Reported measurements

H5CNO3 (Pccn, 80 atoms per cell, diffraction) by measurement -> unit-cell volume 679.5 Å³, or 8.49 Å³ per atom
Sr2MnClO3 (P4/nmm, Z = 2, diffraction) by measurement -> unit-cell volume 217.5 Å³, or 15.54 Å³ per atom
AlN (zincblende, F-43m, 8 atoms per cell) by measurement -> unit-cell volume 82.88 Å³, or 10.36 Å³ per atom
Cs3Cu20Te13 (Fm-3, 144 atoms per cell, 293 K, diffraction) by measurement -> unit-cell volume 3213 Å³, or 22.31 Å³ per atom
Fe3P (tetragonal, I-4, 32 atoms per cell) by measurement -> unit-cell volume 368.5 Å³, or 11.52 Å³ per atom
LiPd2Tl (ternary variant of Al3Ti type, I4/mmm, Z = 2) by measurement -> unit-cell volume 125.2 Å³, or 15.66 Å³ per atom
SnTe (Fm-3m, 8 atoms per cell, powder XRD) by measurement -> unit-cell volume 252.8 Å³, or 31.61 Å³ per atom
CdCu2 (C14, P63/mmc, Z = 4) by measurement -> unit-cell volume 170 Å³, or 14.17 Å³ per atom
Ca2SiO4 (gamma orthorhombic, Pnma, 28 atoms per cell, powder, Pnma setting, X-ray diffraction) by measurement -> unit-cell volume 384.7 Å³, or 13.74 Å³ per atom
YNi5 (hexagonal, P6/mmm, Z = 1) by measurement -> unit-cell volume 81.92 Å³, or 13.65 Å³ per atom
Pr2Au5F21 (P41212, 112 atoms per cell, diffraction) by measurement -> unit-cell volume 1784 Å³, or 15.93 Å³ per atom
Gd2Cu2Cd (P4/mbm, 10 atoms per cell, single crystal, single-crystal XRD) by measurement -> unit-cell volume 217.4 Å³, or 21.74 Å³ per atom
CuI (F-43m, 8 atoms per cell) by measurement -> unit-cell volume 221.4 Å³, or 27.68 Å³ per atom
Rb2YGaSi4O12 (C2/c, Z = 8, 293 K, diffraction) by measurement -> unit-cell volume 2435 Å³, or 15.22 Å³ per atom
Ta (P-421m, 30 atoms per cell, diffraction) by measurement -> unit-cell volume 550.3 Å³, or 18.34 Å³ per atom
Zr6FeSb2 (P-62m, 9 atoms per cell, polycrystal, powder X-ray diffraction) by measurement -> unit-cell volume 190.6 Å³, or 21.17 Å³ per atom
ZrIr2 (Fd-3m, 24 atoms per cell, diffraction) by measurement -> unit-cell volume 398.5 Å³, or 16.61 Å³ per atom
CdGeAs2 (tetragonal chalcopyrite, I-42d, Z = 4, high-resolution XRD) by measurement -> unit-cell volume 396.4 Å³, or 24.78 Å³ per atom
Dy (hcp, P63/mmc, 2 atoms per cell, X-ray diffraction) by measurement -> unit-cell volume 62.62 Å³, or 31.31 Å³ per atom
MnZn3 (α, L1_2, Pm-3m, Z = 1, below 320 C) by measurement -> unit-cell volume 57.51 Å³, or 14.38 Å³ per atom
ErSb (NaCl type, Fm-3m, 8 atoms per cell) by measurement -> unit-cell volume 228.1 Å³, or 28.51 Å³ per atom
LiP5 (Pna21, 24 atoms per cell, diffraction) by measurement -> unit-cell volume 449.8 Å³, or 18.74 Å³ per atom
ZnH8O4F2 (Pca21, 60 atoms per cell, diffraction) by measurement -> unit-cell volume 503.6 Å³, or 8.39 Å³ per atom
VAlNi2 (Fm-3m, 16 atoms per cell, experimental value quoted from da Rocha et al.) by measurement -> unit-cell volume 195.4 Å³, or 12.21 Å³ per atom
K2AlSO4F3 (Pbcn, Z = 4, diffraction) by measurement -> unit-cell volume 614.7 Å³, or 13.97 Å³ per atom
HgO (Pnma, 8 atoms per cell, diffraction) by measurement -> unit-cell volume 128.6 Å³, or 16.07 Å³ per atom
Tl (hexagonal, P63/mmc, 2 atoms per cell) by measurement -> unit-cell volume 57.33 Å³, or 28.67 Å³ per atom
PdSb2 (Pa-3, 12 atoms per cell) by measurement -> unit-cell volume 269.4 Å³, or 22.45 Å³ per atom
Si6Cl10O7 (P21/m, Z = 2, 203 K, diffraction) by measurement -> unit-cell volume 1031 Å³, or 22.41 Å³ per atom
RuB (WC type, P-6m2, 2 atoms per cell) by measurement -> unit-cell volume 20.11 Å³, or 10.06 Å³ per atom
TiSe2 (CdI2 type, P-3m1, 3 atoms per cell) by measurement -> unit-cell volume 64.75 Å³, or 21.58 Å³ per atom
RbGdO2 (R-3m, hexagonal axes, Z = 3, diffraction) by measurement -> unit-cell volume 213.5 Å³, or 17.79 Å³ per atom